First-principles data

When Tl2HgSe4 (Cmc2_1) is calculated with r²SCAN+rVV10, the bulk elastic modulus is 31 GPa.
We ran r²SCAN+rVV10 on AuSiP (R3m) and found that its magnetization M is 0.0 Bohr magnetons per atom.
When BeAs2O6 (C2) is calculated with DFT-HSE06, the computed electronic band gap is 5.2 eV.
When AlB2-type MoB2 is calculated with DFT-PBE, the V/N is 9 Å^3/atom. As measured, it has a volume of 8.14 Å³/atom (diffraction).
When CdAuI3 (R3) is calculated with DFT-PBE, the density ρ is 3.40 g/cm3, the E_hull (compound itself excluded from the hull) is 11 meV/atom and the E_coh per atom is 1.94 eV per atom.
When Ta2NbN3 (R32) (+1.2% biaxial strain in the (0001) plane) is calculated with DFT-r2SCAN, the V/N is 11 Å^3/atom.
When B1 HfN (-2.4% isotropic strain within the (110) plane) is calculated with DFT-r2SCAN, the V/N is 11 Å^3/atom. Measurements on unstrained HfN (Fm-3m) find a volume of 11.53 Å³/atom (diffraction).
When Te3O5F2 (P2_1) is calculated with r²SCAN+rVV10, the static dielectric constant κ is 19.
We ran DFT-r2SCAN on Y2MnSi2 (Ibam) and found that its density ρ is 4.29 g/cm3, its E_hull (compound itself excluded from the hull) is 160 meV/atom, its E_coh per atom is 4.78 eV per atom and its N(E_F) is 0.16 per eV per atom.
We ran HSEsol on TiSiO4 (F-43m) and found that its computed smallest valence-to-conduction band gap at the same k-point is 6.093 eV.
When Li2NiSn2 (I41/amd) is calculated with r²SCAN, for the best-conducting or the mean polarisation (remark: above a zero of ε1 at 1.99 eV that is too damped to count), the lowest plasmon resonance energy (max-conductivity or avg. polarization) is 13.71 eV.
When CsIO2F2 (Cmcm) is calculated with r²SCAN+rVV10 (remark: without LO-TO splitting), the top zone-centre optical mode is 853 1/cm.
When BaSnS2 (P2_1/c) is calculated with DFT-r2SCAN, the shortest Ba–neighbor distance in the first coordination shell is 3.170 angstrom and the longest Ba–neighbour distance in the first coordination sphere is 3.236 angstrom.
When BaCrF4 (I4/mcm) is calculated with DFT-PBE, the density ρ is 4.20 g/cm3 and the E_coh per atom is 4.86 eV per atom.
When ZrTiC (R3m) is calculated with rev-vdW-DF2, the DOS within ~0.2 eV of E_F is 0.555 states/eV per atom and the mean Fermi velocity ⟨v_F⟩ is 3.184 10⁵ m/s.
We ran r²SCAN+rVV10 on Zr3N2Te2I2 (C2/m) and found that its magnetization M is 0.0 Bohr magnetons per atom.